DFT (r2SCAN) gives tetragonal ZnCu₂Ni (I-4m2, #119) an atomic volume of 11.5 Å3/atom. Measurements on ZnCu2Ni (P4/mmm) find a volume of 12.01 Å³/atom (diffraction).
DFT (r2SCAN) gives tetragonal Au₂MgO₄ (I4₁/a, #88) a heat of formation of -0.97 eV atom⁻¹.
DFT (r2SCAN) predicts that tetragonal AgRb₂F₄ (I4/mmm, #139) has an atomic volume of 19.0 Å3/atom.
HSE06+D3 predicts that rhombohedral AlCuS₂ (R3m, #160) has an atomic volume of 18.1 Å3/atom. Measurements on AlCuS2 (I-42d) find a volume of 18.57 Å³/atom (diffraction).